Simulation summary

PBEsol+DMFT run on AlLiMoOs [F-43m], (110) face, film thickness 6.4 Å finished: γel = 9.328 mJ/(mol K²)
r2SCAN+rVV10 run on Al2Ba2Bi3 [C2/m] finished: E_hull = 89 meV per atom, atomisation energy per atom = 3.39 eV atom⁻¹, electronic DOS g(EF) = 0.21 per eV per atom, bare Sommerfeld coefficient = 3.50 mJ/(mol K²), density = 6.49 g/cm3, formation energy E_f calculated with spin–orbit coupling (SOC) = -0.577 eV atom⁻¹
r2SCAN, quasi-harmonic to first order, at constant pressure, with the electrons' part, if any run on LaScSe3 [Pnma] finished: r2SCAN-calculated heat capacity Cp at 300 K = 121.5 J/(mol K)
PBEsol+DMFT run on RhY [P2_1/m] finished: γel = 0.876 mJ/(mol K²)
PET-MAD, anharmonic (SCPH), on a structure that the potential relaxed and DFT didn't run on C5HfNbTaTi2 [Cm], temperature: 700 finished: vibrational entropy at 700 K from SCPH with a machine-learning potential = 356 J/(mol K), dynamical stabilization temperature (SCPH, machine-learned potential) = 0.0 K, anharmonicity measure σ^A at 700 K without zero-point motion (SCPH, machine-learned potential) = 0.23
DFT-r2SCAN run on BiO7Y3 [Cmcm] finished: heat capacity at 50 K and constant volume = 36 J/(mol K), heat capacity at 100 K and constant volume = 98 J/(mol K), heat capacity at 200 K and constant volume = 180 J/(mol K), heat capacity at 298 K and constant volume = 220 J/(mol K), heat capacity at 600 K and constant volume = 258 J/(mol K), heat capacity at 1000 K and constant volume = 268 J/(mol K)
DFT-r2SCAN run on GaIr2Mg [P4/mmm] finished: E_hull = 0.0 meV per atom, atomisation energy per atom = 5.21 eV atom⁻¹, electronic DOS g(EF) = 0.24 per eV per atom, bare Sommerfeld coefficient = 2.24 mJ/(mol K²), density = 14.14 g/cm3, formation energy E_f calculated with spin–orbit coupling (SOC) = -0.482 eV atom⁻¹
r2SCAN+rVV10 run on P2S6Sr [C2/c] finished: heat capacity at 50 K and constant volume = 56.7 J/(mol K), heat capacity at 100 K and constant volume = 109.8 J/(mol K), heat capacity at 200 K and constant volume = 165.6 J/(mol K), heat capacity at 298 K and constant volume = 190.8 J/(mol K), heat capacity at 600 K and constant volume = 214.2 J/(mol K), heat capacity at 1000 K and constant volume = 220.5 J/(mol K)
DFT-r2SCAN run on Fe2Mg2Sc5 [Cmce] finished: E_hull = 107 meV per atom, atomisation energy per atom = 3.62 eV atom⁻¹, electronic DOS g(EF) = 0.70 per eV per atom, bare Sommerfeld coefficient = 14.76 mJ/(mol K²), density = 3.27 g/cm3
DFT-r2SCAN run on Mg5AgIn2 [Imm2] finished: E_hull = 50 meV per atom, atomisation energy per atom = 2.13 eV atom⁻¹, electronic DOS g(EF) = 0.30 per eV per atom, bare Sommerfeld coefficient = 5.60 mJ/(mol K²), density = 4.46 g/cm3
DFT-r2SCAN run on CoSc2 [I4/mcm] finished: E_hull = 63 meV per atom, electronic DOS g(EF) = 0.97 per eV per atom, bare Sommerfeld coefficient = 6.90 mJ/(mol K²), density = 4.40 g/cm3
DFT-r2SCAN run on Co2Fe3Rh [P4/mmm] finished: E_hull = 9 meV per atom, atomisation energy per atom = 5.03 eV atom⁻¹, electronic DOS g(EF) = 0.51 per eV per atom, bare Sommerfeld coefficient = 7.20 mJ/(mol K²), density = 8.87 g/cm3
DFT-r2SCAN run on Ta5VW2 [I4/mmm] finished: E_hull = 62 meV per atom, atomisation energy per atom = 7.58 eV atom⁻¹, electronic DOS g(EF) = 0.97 per eV per atom, bare Sommerfeld coefficient = 18.32 mJ/(mol K²), density = 16.16 g/cm3, formation energy E_f calculated with spin–orbit coupling (SOC) = -0.032 eV atom⁻¹
PBEsol+DMFT run on NbPtRhZn [F222] finished: γel = 4.884 mJ/(mol K²)
r2SCAN+U run on ZnFeIrO6 [P-31c] finished: phonon entropy Sph(50 K) = 10.8 J/(mol K), phonon entropy Sph(100 K) = 41.4 J/(mol K), phonon entropy Sph(200 K) = 109.8 J/(mol K), phonon entropy Sph(298 K) = 171.0 J/(mol K), phonon entropy Sph(600 K) = 306.0 J/(mol K), phonon entropy Sph(1000 K) = 414.9 J/(mol K)
DFT-r2SCAN run on AuSnZr6 [Pm-3] finished: E_hull = 0.0 meV per atom, atomisation energy per atom = 5.51 eV atom⁻¹, electronic DOS g(EF) = 0.43 per eV per atom, bare Sommerfeld coefficient = 8.00 mJ/(mol K²), density = 8.32 g/cm3, formation energy E_f calculated with spin–orbit coupling (SOC) = -0.420 eV atom⁻¹
DFT-r2SCAN run on CuGe2Ni3Sr2 [P3m1] finished: E_hull = 32 meV per atom, atomisation energy per atom = 4.04 eV atom⁻¹, electronic DOS g(EF) = 0.49 per eV per atom, bare Sommerfeld coefficient = 9.28 mJ/(mol K²), density = 6.02 g/cm3
DFT-r2SCAN run on B3KO9Zn4 [P2/c] finished: heat capacity at 50 K and constant volume = 71 J/(mol K), heat capacity at 100 K and constant volume = 144 J/(mol K), heat capacity at 200 K and constant volume = 231 J/(mol K), heat capacity at 298 K and constant volume = 286 J/(mol K), heat capacity at 600 K and constant volume = 366 J/(mol K), heat capacity at 1000 K and constant volume = 400 J/(mol K)
DFT-r2SCAN run on AgBi2Pd9 [P4/mmm] finished: E_hull = 8 meV per atom, atomisation energy per atom = 3.88 eV atom⁻¹, electronic DOS g(EF) = 0.54 per eV per atom, bare Sommerfeld coefficient = 15.4 mJ/(mol K²), density = 12.36 g/cm3, formation energy E_f calculated with spin–orbit coupling (SOC) = -0.146 eV atom⁻¹
DFT-r2SCAN run on Pd6Sb2Sc [C2/m] finished: E_hull = 74 meV per atom, atomisation energy per atom = 4.34 eV atom⁻¹, electronic DOS g(EF) = 0.41 per eV per atom, bare Sommerfeld coefficient = 8.73 mJ/(mol K²), density = 10.18 g/cm3, formation energy E_f calculated with spin–orbit coupling (SOC) = -0.583 eV atom⁻¹
DFT-PBEsol run on rock-salt lithium chloride (LiCl) finished: orientation-averaged linear thermal expansion coefficient αL(300 K) = 41.71 ppm/K, mode-averaged Grüneisen parameter at T = 300 K = 1.875, Cp at 300 K = 49.12 J/(mol K), entropy at 298.15 K = 57.76 J/(mol K) [measured: linear thermal expansion coefficient 44 10⁻⁶/K (rocksalt, 293 K), Grüneisen parameter 1.69 (NaCl structure, 298 K, thermal expansion data), heat capacity 48 J/(mol K) (298.15 K, evaluated compilation), standard entropy 59.29 J/(mol K) (NaCl type, 298 K)]
DFT-r2SCAN run on Ca2CrN2 [C2/m] finished: E_hull = 117 meV per atom, atomisation energy per atom = 4.35 eV atom⁻¹, electronic DOS g(EF) = 0.16 per eV per atom, bare Sommerfeld coefficient = 1.95 mJ/(mol K²), density = 3.42 g/cm3
DFT-r2SCAN run on Ir2Al9 [P21/c] finished: E_hull = 0.0 meV per atom, atomisation energy per atom = 4.78 eV atom⁻¹, electronic DOS g(EF) = 0.20 per eV per atom, bare Sommerfeld coefficient = 5.3 mJ/(mol K²), density = 5.87 g/cm3, formation energy E_f calculated with spin–orbit coupling (SOC) = -0.542 eV atom⁻¹
r2SCAN+rVV10 run on SrPdSb [P-6m2] finished: E_hull = 0.0 meV per atom, atomisation energy per atom = 4.06 eV atom⁻¹, electronic DOS g(EF) = 0.49 per eV per atom, bare Sommerfeld coefficient = 3.45 mJ/(mol K²), density = 6.53 g/cm3, formation energy E_f calculated with spin–orbit coupling (SOC) = -0.997 eV atom⁻¹
r2SCAN+rVV10 run on Cl2FRu [Immm] finished: E_hull = 28 meV per atom, atomisation energy per atom = 3.70 eV atom⁻¹, electronic DOS g(EF) = 0.49 per eV per atom, bare Sommerfeld coefficient = 4.56 mJ/(mol K²), density = 4.19 g/cm3
DFT-r2SCAN run on La2ScRh3Ge4 [P-4m2] finished: E_hull = 90 meV per atom, atomisation energy per atom = 5.28 eV atom⁻¹, electronic DOS g(EF) = 0.55 per eV per atom, bare Sommerfeld coefficient = 13.0 mJ/(mol K²), density = 7.75 g/cm3
r2SCAN+U run on La5Mo2O12 [P1] finished: heat capacity at 50 K and constant volume = 66 J/(mol K), heat capacity at 100 K and constant volume = 175 J/(mol K), heat capacity at 200 K and constant volume = 321 J/(mol K), heat capacity at 298 K and constant volume = 388 J/(mol K), heat capacity at 600 K and constant volume = 448 J/(mol K), heat capacity at 1000 K and constant volume = 464 J/(mol K)
r2SCAN, harmonic run on BeO4Sm2 [Pna2_1] finished: upper edge divided by lower edge of the lowest-frequency gap in the r2SCAN phonon spectrum (set to 1 without a gap) = 1.05, zero-point energy (ZPE) calculated with r2SCAN = 70.3 meV per atom, vib. entropy (298 K, r2SCAN) = 137.9 J/(mol K)
r2SCAN+rVV10 run on Cs2Pd3Se4 [Fmmm] finished: heat capacity at 50 K and constant volume = 100.8 J/(mol K), heat capacity at 100 K and constant volume = 165.6 J/(mol K), heat capacity at 200 K and constant volume = 206.1 J/(mol K), heat capacity at 298 K and constant volume = 216.0 J/(mol K), heat capacity at 600 K and constant volume = 222.3 J/(mol K), heat capacity at 1000 K and constant volume = 224.1 J/(mol K)
DFT-r2SCAN run on MnPRu [P-62m] finished: E_hull = 14 meV per atom, atomisation energy per atom = 4.97 eV atom⁻¹, electronic DOS g(EF) = 0.27 per eV per atom, bare Sommerfeld coefficient = 1.92 mJ/(mol K²), density = 7.75 g/cm3
DFT-r2SCAN run on Ag3Ga8Mg2 [C2/m] finished: E_hull = 125 meV per atom, atomisation energy per atom = 2.63 eV atom⁻¹, electronic DOS g(EF) = 0.32 per eV per atom, bare Sommerfeld coefficient = 9.8 mJ/(mol K²), density = 6.25 g/cm3
r2SCAN+rVV10 run on WTeSe [P-6m2] finished: phonon entropy Sph(50 K) = 10.8 J/(mol K), phonon entropy Sph(100 K) = 34.2 J/(mol K), phonon entropy Sph(200 K) = 74.4 J/(mol K), phonon entropy Sph(298 K) = 101.7 J/(mol K), phonon entropy Sph(600 K) = 152.4 J/(mol K), phonon entropy Sph(1000 K) = 190.2 J/(mol K)